DFT results

Formula	Symmetry	Case	observed	Method	Result
Li2NiGe	F-43m	-	-	DFT (r2SCAN)	share of sunlight that a flat surface absorbs 31 %; plasmonic quality −ε1/ε2 at 633 nm 1.11; reflectance at 633 nm 67 %; transmittance of daylight through a film 10 nm thick 52 %; contrast of the reflectance between polarisations at 633 nm 0 points; mean ε2 of the transitions between bands from 800 to 2500 nm 12.6
BaRuP	P4/nmm	-	-	DFT (r2SCAN)	share of sunlight that a flat surface absorbs 58 %; plasmonic quality −ε1/ε2 at 633 nm 0.00; reflectance at 633 nm 40 %; transmittance of daylight through a film 10 nm thick 45 %
TlTaS3	Pnma	-	-	vdW-DF3-opt2	formation energy -0.87 eV/atom
Y4CdBr12	C2/m	-	-	r2SCAN+rVV10	magnetic moment 0.00 μB/atom
cubic barium titanate	Pm-3m	+3% isotropic strain within the (001) plane	unstrained BaTiO3 (P4mm): electron mass 6.5 m_e	DFT-PBEsol	electron effective mass 0.61 m_e
GaSc2AlB2N6	Cm	-	-	DFT-PBEsol	electron effective mass 1.10 m_e
BiCr3S6	C2/m	-	-	DFT (r2SCAN)	formation energy -0.87 eV/atom
CrB-type calcium monosilicide	Cmcm	-	volume 24.22 Å³/atom (diffraction)	DFT (r2SCAN)	volume 23.7 Å³/atom
CsGeSiH	P3m1	-	-	r2SCAN with independent particles and r2SCAN's gap, at long wavelengths	long-wave birefringence by independent particles 0.438; long-wave refractive index by independent particles 2.95
Pd(100)|NiO|NiO|MgO at +2% strain	-	-	-	PBE+U	work function 3.47 eV; ordering energy 79.0 meV; work of separation 0.844 J/m²
Ni4CdP3	Imm2	-	-	DFT (r2SCAN)	shear modulus 69 GPa; Young's modulus 182 GPa
AgBr3	R-3m	-	-	vdW-DF3-opt2	magnetic moment 0.00 μB/atom